We ran first-order quasi-harmonic phonons in HSE06 (with r²SCAN's k-mesh correction) on wolframite-type scandium orthoniobate (ScNbO4) and found that its coefficient of linear thermal expansion α_L at 300 K, averaged over directions (HSE06 hybrid functional) is 4.5 10⁻⁶/K, its mean α_L (HSE06, 300–1000 K) is 5.8 10⁻⁶/K, its mode-averaged Gruneisen parameter ⟨γ⟩ from HSE06 at T = 300 K is 0.92, its HSE06 thermal pressure coefficient at 300 K is 2.45 MPa/K, its HSE06-calculated bulk modulus in the Reuss approximation at T = 300 K is 180.4 GPa and its isobaric molar heat capacity at 300 K using the HSE06 hybrid functional is 112.2 J/(mol K).
We ran first-order quasi-harmonic phonons in HSE06 (with r²SCAN's k-mesh correction) on Al (Fm-3m) and found that its coefficient of linear thermal expansion α_L at 300 K, averaged over directions (HSE06 hybrid functional) is 20.73 10⁻⁶/K, its mode-averaged Gruneisen parameter ⟨γ⟩ from HSE06 at T = 300 K is 2.11, its HSE06 thermal pressure coefficient at 300 K is 4.93 MPa/K, its HSE06-calculated bulk modulus in the Reuss approximation at T = 300 K is 75.5 GPa, its isobaric molar heat capacity at 300 K using the HSE06 hybrid functional is 24.0 J/(mol K) and its mean atomic volume at 300 K from the HSE06 hybrid functional with lattice vibrations included is 16.57 A^3/atom. In experiments on Al (Fm-3m), the linear thermal expansion coefficient is 23.9 10⁻⁶/K (face-centered cubic), the Grüneisen parameter is 2.17 (fcc), the bulk modulus is 70 GPa (typical value), the heat capacity is 24.4 J/(mol K) (293 K) and the volume is 16.41 Å³/atom (diffraction).
When β-gallium sesquioxide (Ga2O3) (No. 12) is calculated with first-order quasi-harmonic phonons in HSE06 (with r²SCAN's k-mesh correction), the coefficient of linear thermal expansion α_L at 300 K, averaged over directions (HSE06 hybrid functional) is 5.2 10⁻⁶/K, the mean α_L (HSE06, 300–1000 K) is 6.7 10⁻⁶/K, the mode-averaged Gruneisen parameter ⟨γ⟩ from HSE06 at T = 300 K is 0.96, the HSE06 thermal pressure coefficient at 300 K is 2.76 MPa/K, the HSE06-calculated bulk modulus in the Reuss approximation at T = 300 K is 175.7 GPa and the isobaric molar heat capacity at 300 K using the HSE06 hybrid functional is 92.0 J/(mol K). Measurements on it find a linear thermal expansion coefficient of 7 10⁻⁶/K, a bulk modulus of 185 GPa (β, Voigt average from measured single-crystal stiffnesses) and a heat capacity of 91.8 J/(mol K) (298 K).
We ran first-order quasi-harmonic phonons in HSE06 (with r²SCAN's k-mesh correction) on Zn4P6N12S (No. 217) and found that its coefficient of linear thermal expansion α_L at 300 K, averaged over directions (HSE06 hybrid functional) is 3.2 10⁻⁶/K, its mean α_L (HSE06, 300–1000 K) is 4.5 10⁻⁶/K, its mode-averaged Gruneisen parameter ⟨γ⟩ from HSE06 at T = 300 K is 0.75, its HSE06 thermal pressure coefficient at 300 K is 1.53 MPa/K, its HSE06-calculated bulk modulus in the Reuss approximation at T = 300 K is 160.8 GPa and its isobaric molar heat capacity at 300 K using the HSE06 hybrid functional is 343 J/(mol K).
When BiSc3Te2 (bismuth scandium telluride) (No. 71) is calculated with first-order quasi-harmonic phonons in HSE06 (with r²SCAN's k-mesh correction), the coefficient of linear thermal expansion α_L at 300 K, averaged over directions (HSE06 hybrid functional) is 14.4 10⁻⁶/K, the mean α_L (HSE06, 300–1000 K) is 15.0 10⁻⁶/K, the mode-averaged Gruneisen parameter ⟨γ⟩ from HSE06 at T = 300 K is 1.825, the HSE06 thermal pressure coefficient at 300 K is 2.87 MPa/K, the HSE06-calculated bulk modulus in the Reuss approximation at T = 300 K is 64.2 GPa and the isobaric molar heat capacity at 300 K using the HSE06 hybrid functional is 150.0 J/(mol K).
We ran first-order quasi-harmonic phonons in HSE06 (with r²SCAN's k-mesh correction) on calcium carbodiimide (CaCN2) (No. 166) and found that its coefficient of linear thermal expansion α_L at 300 K, averaged over directions (HSE06 hybrid functional) is 10.2 10⁻⁶/K, its mean α_L (HSE06, 300–1000 K) is 11.4 10⁻⁶/K, its mode-averaged Gruneisen parameter ⟨γ⟩ from HSE06 at T = 300 K is 1.06, its HSE06 thermal pressure coefficient at 300 K is 2.01 MPa/K, its HSE06-calculated bulk modulus in the Reuss approximation at T = 300 K is 64.3 GPa and its isobaric molar heat capacity at 300 K using the HSE06 hybrid functional is 68.4 J/(mol K). In experiments on it, the heat capacity is 83.24 J/(mol K) (298.15 K).
When orthorhombic tricopper germanide (Cu3Ge) is calculated with first-order quasi-harmonic phonons in HSE06 (with r²SCAN's k-mesh correction), the coefficient of linear thermal expansion α_L at 300 K, averaged over directions (HSE06 hybrid functional) is 20.9 10⁻⁶/K, the mode-averaged Gruneisen parameter ⟨γ⟩ from HSE06 at T = 300 K is 2.40, the HSE06 thermal pressure coefficient at 300 K is 7.49 MPa/K, the HSE06-calculated bulk modulus in the Reuss approximation at T = 300 K is 111.9 GPa, the isobaric molar heat capacity at 300 K using the HSE06 hybrid functional is 100.8 J/(mol K) and the mean atomic volume at 300 K from the HSE06 hybrid functional with lattice vibrations included is 13.01 A^3/atom.
When Bi2W3O10(TeO3)2 (No. 15) is calculated with first-order quasi-harmonic phonons in HSE06 (with r²SCAN's k-mesh correction), the coefficient of linear thermal expansion α_L at 300 K, averaged over directions (HSE06 hybrid functional) is 8.8 10⁻⁶/K, the mean α_L (HSE06, 300–1000 K) is 9.3 10⁻⁶/K, the mode-averaged Gruneisen parameter ⟨γ⟩ from HSE06 at T = 300 K is 0.49, the HSE06 thermal pressure coefficient at 300 K is 1.08 MPa/K, the HSE06-calculated bulk modulus in the Reuss approximation at T = 300 K is 38.5 GPa and the isobaric molar heat capacity at 300 K using the HSE06 hybrid functional is 437 J/(mol K).
When MgGeP2 (I-42d) is calculated with first-order quasi-harmonic phonons in HSE06 (with r²SCAN's k-mesh correction), the coefficient of linear thermal expansion α_L at 300 K, averaged over directions (HSE06 hybrid functional) is 4.2 10⁻⁶/K, the mean α_L (HSE06, 300–1000 K) is 5.2 10⁻⁶/K, the mode-averaged Gruneisen parameter ⟨γ⟩ from HSE06 at T = 300 K is 0.55, the HSE06 thermal pressure coefficient at 300 K is 0.90 MPa/K, the HSE06-calculated bulk modulus in the Reuss approximation at T = 300 K is 70.3 GPa and the isobaric molar heat capacity at 300 K using the HSE06 hybrid functional is 86.8 J/(mol K).
When orthorhombic perovskite scandium orthoaluminate (ScAlO3) is calculated with first-order quasi-harmonic phonons in HSE06 (with r²SCAN's k-mesh correction), the coefficient of linear thermal expansion α_L at 300 K, averaged over directions (HSE06 hybrid functional) is 7.3 10⁻⁶/K, the mean α_L (HSE06, 300–1000 K) is 9.1 10⁻⁶/K, the mode-averaged Gruneisen parameter ⟨γ⟩ from HSE06 at T = 300 K is 1.53, the HSE06 thermal pressure coefficient at 300 K is 4.75 MPa/K, the HSE06-calculated bulk modulus in the Reuss approximation at T = 300 K is 215.7 GPa and the isobaric molar heat capacity at 300 K using the HSE06 hybrid functional is 88.5 J/(mol K). As measured, it has a linear thermal expansion coefficient of 9 10⁻⁶/K (283 to 1373 K, high-temperature X-ray powder diffraction) and a bulk modulus of 218 GPa (GdFeO3-type perovskite, isothermal, from high-pressure compression).